Computed values

Within r²SCAN, AcMg3N3 (space group P6_3/mmc) is found to have a V/N of 15.0 Å^3/atom.
Within r²SCAN, KLi3PbO4 (space group P-1) is found to have a V/N of 12.3 Å^3/atom. In experiments on KLi3PbO4 (P-1), the volume is 12.34 Å³/atom (diffraction).
Within r²SCAN, NbTa3 (space group P4/mmm) is found to have a V/N of 18.1 Å^3/atom.
Within LDA, CsCl-type MgY is found to have a V/N of 25.5 Å^3/atom. Measurements on MgY (Pm-3m) find a volume of 27.65 Å³/atom (diffraction).